Calculated properties

[r2SCAN+U+rVV10] In3MnK3Br8 [R-3m]: electron density-of-states effective mass = 0.55 m_0, effective density of states in the conduction band at 300 K = 1e+19 cm⁻³, E(next same-spin CB) − E(lowest CB) = 0.37 eV, separation between the spin-up and spin-down conduction band minima = 0.04 eV, valence-band hole effective mass = 1.8 m_0, density-of-states mass md* for holes = 4.9 m_0
[PET-OMAD-S (machine-learned potential)] hexagonal diamond Si [P63/mmc], -1% biaxial strain in the (11-20) plane (remark: without LO-TO splitting): highest Γ-point phonon frequency = 505 1/cm [measured: unstrained Si (4-layer polytype, P63/mmc): highest zone-centre phonon = 516 cm⁻¹ (powder, Raman at room temperature)]
[r2SCAN+rVV10] Y4As2Se3 [P-3m1], (0001) surface plane: VBM depth below vacuum = 6.9 eV
[r2SCAN+rVV10] CaSr7N3 [P3m1]: modulus of rigidity = 11.0 GPa, Young's modulus of elasticity = 29.1 GPa, ν = 0.32, mass density = 3.31 g/cm^3, B = 26.5 GPa, universal anisotropy index A^U = 6.7